compound; space group; system; lab value; functional; result
CdTe; -; -1% uniaxial deformation along [111]; unstrained CdTe (cubic, F-43m): electron mass 0.093 m_e; GGA-PBEsol; electron band mass 0.06 m0
Sn; C2/m; -; Sn (I41/amd): volume 27.05 Å³/atom (diffraction); GGA-PBE; mean atomic volume 36 Å3/atom
Sn₂CrLiSe₆; #12; -; -; r2SCAN+rVV10; electron band mass 0.75 m0
AlCsSiS₄; #5; -; -; r2SCAN+rVV10; "volumetric mass density 2.27 g/cm3; E_coh per atom 4.30 eV atom⁻¹"